First-principles data

r2SCAN run on LaPu4S5 (space group C2/m) finished: energy above hull (E_hull) = 8 meV/atom, atomization energy per atom = 5.39 eV/atom, DOS at the Fermi level = 0.54 per eV per atom, unenhanced Sommerfeld coefficient γ = 12.8 mJ/(mol K²), crystallographic density D_x = 9.13 g/cm3, E_form (SOC) = -2.176 eV/atom
r2SCAN run on Zr2B (space group Cmcm) finished: energy above hull (E_hull) = 78 meV/atom, atomization energy per atom = 6.31 eV/atom, DOS at the Fermi level = 0.69 per eV per atom, unenhanced Sommerfeld coefficient γ = 4.86 mJ/(mol K²), crystallographic density D_x = 6.34 g/cm3
r2SCAN run on Ag6Ca3Ga5 (space group Pmmn) finished: energy above hull (E_hull) = 38 meV/atom, atomization energy per atom = 3.01 eV/atom, DOS at the Fermi level = 0.36 per eV per atom, unenhanced Sommerfeld coefficient γ = 11.9 mJ/(mol K²), crystallographic density D_x = 6.62 g/cm3
r2SCAN run on Ag5GaPd2 (space group Pbam) finished: energy above hull (E_hull) = 73 meV/atom, atomization energy per atom = 3.34 eV/atom, DOS at the Fermi level = 0.30 per eV per atom, unenhanced Sommerfeld coefficient γ = 5.76 mJ/(mol K²), crystallographic density D_x = 10.45 g/cm3
r2SCAN run on Y4Mg3Mn2 (space group P2/m) finished: energy above hull (E_hull) = 63 meV/atom, atomization energy per atom = 3.16 eV/atom, DOS at the Fermi level = 0.82 per eV per atom, unenhanced Sommerfeld coefficient γ = 17.28 mJ/(mol K²), crystallographic density D_x = 3.86 g/cm3
r2SCAN run on Mg7In5 (space group C2/m) finished: energy above hull (E_hull) = 46 meV/atom, atomization energy per atom = 2.08 eV/atom, DOS at the Fermi level = 0.38 per eV per atom, unenhanced Sommerfeld coefficient γ = 10.8 mJ/(mol K²), crystallographic density D_x = 4.46 g/cm3
r2SCAN run on Fe4Pd15Sb (space group P4/mmm) finished: energy above hull (E_hull) = 17 meV/atom, atomization energy per atom = 4.33 eV/atom, DOS at the Fermi level = 0.45 per eV per atom, unenhanced Sommerfeld coefficient γ = 21.2 mJ/(mol K²), crystallographic density D_x = 10.92 g/cm3, E_form (SOC) = -0.192 eV/atom
r2SCAN run on froodite (Bi2Pd) finished: energy above hull (E_hull) = 18 meV/atom, atomization energy per atom = 3.08 eV/atom, DOS at the Fermi level = 0.36 per eV per atom, unenhanced Sommerfeld coefficient γ = 2.58 mJ/(mol K²), crystallographic density D_x = 11.31 g/cm3, E_form (SOC) = -0.156 eV/atom; vs experimental value: Sommerfeld coefficient 3.6 mJ/(mol K²) (from the heat capacity, on a single crystal), density 11.5 g/cm³ (froodite, synthetic, measured)
r2SCAN run on Bi2LiPt (space group P-3m1) finished: energy above hull (E_hull) = 0.0 meV/atom, atomization energy per atom = 3.38 eV/atom, DOS at the Fermi level = 0.29 per eV per atom, unenhanced Sommerfeld coefficient γ = 2.72 mJ/(mol K²), crystallographic density D_x = 11.05 g/cm3, E_form (SOC) = -0.377 eV/atom
r2SCAN run on HfZr3C2Te2 (space group P3m1) finished: energy above hull (E_hull) = 32 meV/atom, atomization energy per atom = 6.42 eV/atom, DOS at the Fermi level = 0.20 per eV per atom, unenhanced Sommerfeld coefficient γ = 3.76 mJ/(mol K²), crystallographic density D_x = 8.40 g/cm3, E_form (SOC) = -1.020 eV/atom
r2SCAN run on Ni3Pt (space group I4/mmm) finished: energy above hull (E_hull) = 0.0 meV/atom, atomization energy per atom = 5.00 eV/atom, DOS at the Fermi level = 1.24 per eV per atom, unenhanced Sommerfeld coefficient γ = 11.64 mJ/(mol K²), crystallographic density D_x = 12.98 g/cm3, E_form (SOC) = -0.089 eV/atom
r2SCAN run on Hf3Rh3Ti2 (space group P6_3/mcm) finished: energy above hull (E_hull) = 2 meV/atom, atomization energy per atom = 6.32 eV/atom, DOS at the Fermi level = 0.86 per eV per atom, unenhanced Sommerfeld coefficient γ = 16.16 mJ/(mol K²), crystallographic density D_x = 11.24 g/cm3, E_form (SOC) = -0.728 eV/atom
r2SCAN run on AgZr3 (space group Pm-3n) finished: energy above hull (E_hull) = 65 meV/atom, atomization energy per atom = 4.99 eV/atom, DOS at the Fermi level = 1.26 per eV per atom, unenhanced Sommerfeld coefficient γ = 11.84 mJ/(mol K²), crystallographic density D_x = 7.42 g/cm3
r2SCAN run on B4RuSc (space group Pbam) finished: energy above hull (E_hull) = 25 meV/atom, atomization energy per atom = 6.53 eV/atom, DOS at the Fermi level = 0.16 per eV per atom, unenhanced Sommerfeld coefficient γ = 2.22 mJ/(mol K²), crystallographic density D_x = 5.57 g/cm3
r2SCAN run on TiNi2Ir (space group P4/mmm) finished: energy above hull (E_hull) = 0.0 meV/atom, atomization energy per atom = 5.87 eV/atom, DOS at the Fermi level = 0.52 per eV per atom, unenhanced Sommerfeld coefficient γ = 4.88 mJ/(mol K²), crystallographic density D_x = 11.9 g/cm3, E_form (SOC) = -0.584 eV/atom
r2SCAN run on IrGe4 (space group Ccce) finished: energy above hull (E_hull) = 139 meV/atom, atomization energy per atom = 4.55 eV/atom, DOS at the Fermi level = 0.22 per eV per atom, unenhanced Sommerfeld coefficient γ = 2.60 mJ/(mol K²), crystallographic density D_x = 9.25 g/cm3, E_form (SOC) = -0.015 eV/atom
r2SCAN run on CNb2P (space group P6_3/mmc) finished: energy above hull (E_hull) = 11 meV/atom, atomization energy per atom = 6.85 eV/atom, DOS at the Fermi level = 0.33 per eV per atom, unenhanced Sommerfeld coefficient γ = 3.08 mJ/(mol K²), crystallographic density D_x = 6.96 g/cm3; vs experimental value: density 7.09 g/cm³ (theoretical density from lattice parameters)
r2SCAN run on P2RhTi6 (space group P-62m) finished: energy above hull (E_hull) = 102 meV/atom, atomization energy per atom = 5.38 eV/atom, DOS at the Fermi level = 0.89 per eV per atom, unenhanced Sommerfeld coefficient γ = 18.90 mJ/(mol K²), crystallographic density D_x = 5.47 g/cm3
r2SCAN run on FeGa3Ge2Sc3 (space group P-62m) finished: energy above hull (E_hull) = 18 meV/atom, atomization energy per atom = 4.30 eV/atom, DOS at the Fermi level = 0.24 per eV per atom, unenhanced Sommerfeld coefficient γ = 5.13 mJ/(mol K²), crystallographic density D_x = 5.94 g/cm3
r2SCAN run on AlBa3GaSn2 (space group Imm2) finished: energy above hull (E_hull) = 0.0 meV/atom, atomization energy per atom = 3.42 eV/atom, DOS at the Fermi level = 0.33 per eV per atom, unenhanced Sommerfeld coefficient γ = 5.46 mJ/(mol K²), crystallographic density D_x = 4.98 g/cm3, E_form (SOC) = -0.695 eV/atom
r2SCAN run on B4VZr (space group P6/mmm) finished: energy above hull (E_hull) = 46 meV/atom, atomization energy per atom = 6.73 eV/atom, DOS at the Fermi level = 0.30 per eV per atom, unenhanced Sommerfeld coefficient γ = 4.26 mJ/(mol K²), crystallographic density D_x = 5.71 g/cm3
r2SCAN run on MnPd2Te2 (space group Ibam) finished: energy above hull (E_hull) = 146 meV/atom, atomization energy per atom = 3.53 eV/atom, DOS at the Fermi level = 0.37 per eV per atom, unenhanced Sommerfeld coefficient γ = 4.35 mJ/(mol K²), crystallographic density D_x = 8.38 g/cm3, E_form (SOC) = -0.320 eV/atom
r2SCAN run on Ge2IrRhSr (space group P4/nmm) finished: energy above hull (E_hull) = 68 meV/atom, atomization energy per atom = 5.15 eV/atom, DOS at the Fermi level = 0.46 per eV per atom, unenhanced Sommerfeld coefficient γ = 5.45 mJ/(mol K²), crystallographic density D_x = 9.34 g/cm3, E_form (SOC) = -0.717 eV/atom
r2SCAN run on As4CaHfY2 (space group P2/m) finished: energy above hull (E_hull) = 57 meV/atom, atomization energy per atom = 5.05 eV/atom, DOS at the Fermi level = 0.12 per eV per atom, unenhanced Sommerfeld coefficient γ = 2.16 mJ/(mol K²), crystallographic density D_x = 6.14 g/cm3, E_form (SOC) = -1.531 eV/atom
r2SCAN run on GaNiRhZn (space group Pmmm) finished: energy above hull (E_hull) = 30 meV/atom, atomization energy per atom = 4.09 eV/atom, DOS at the Fermi level = 0.24 per eV per atom, unenhanced Sommerfeld coefficient γ = 2.28 mJ/(mol K²), crystallographic density D_x = 9.72 g/cm3
r2SCAN run on AgSnTi6 (space group P-6m2) finished: energy above hull (E_hull) = 63 meV/atom, atomization energy per atom = 4.40 eV/atom, DOS at the Fermi level = 0.59 per eV per atom, unenhanced Sommerfeld coefficient γ = 11.04 mJ/(mol K²), crystallographic density D_x = 6.02 g/cm3, E_form (SOC) = -0.126 eV/atom
r2SCAN run on NiSrZn3 (space group Pm-3m) finished: energy above hull (E_hull) = 58 meV/atom, atomization energy per atom = 2.38 eV/atom, DOS at the Fermi level = 0.33 per eV per atom, unenhanced Sommerfeld coefficient γ = 3.90 mJ/(mol K²), crystallographic density D_x = 5.74 g/cm3
r²SCAN+U run on AsMnO6Zn (space group P-31c) finished: energy above hull (E_hull) = 101 meV/atom, DOS at the Fermi level = 0.42 per eV per atom, unenhanced Sommerfeld coefficient γ = 8.82 mJ/(mol K²), crystallographic density D_x = 5.44 g/cm3
r2SCAN run on Ba2Ga7Ge (space group P-4m2) finished: energy above hull (E_hull) = 21 meV/atom, atomization energy per atom = 3.27 eV/atom, DOS at the Fermi level = 0.24 per eV per atom, unenhanced Sommerfeld coefficient γ = 5.7 mJ/(mol K²), crystallographic density D_x = 6.16 g/cm3
r2SCAN run on Pt2Ta3Ti3 (space group Pmm2) finished: energy above hull (E_hull) = 0.0 meV/atom, atomization energy per atom = 6.78 eV/atom, DOS at the Fermi level = 0.45 per eV per atom, unenhanced Sommerfeld coefficient γ = 8.48 mJ/(mol K²), crystallographic density D_x = 13.53 g/cm3, E_form (SOC) = -0.631 eV/atom
r2SCAN run on CuNi6Zn3 (space group P2_1/m) finished: energy above hull (E_hull) = 42 meV/atom, atomization energy per atom = 3.73 eV/atom, DOS at the Fermi level = 0.63 per eV per atom, unenhanced Sommerfeld coefficient γ = 14.8 mJ/(mol K²), crystallographic density D_x = 9.05 g/cm3
r2SCAN run on Ca2Ga2In (space group Cmmm) finished: energy above hull (E_hull) = 70 meV/atom, atomization energy per atom = 2.97 eV/atom, DOS at the Fermi level = 0.41 per eV per atom, unenhanced Sommerfeld coefficient γ = 4.80 mJ/(mol K²), crystallographic density D_x = 4.56 g/cm3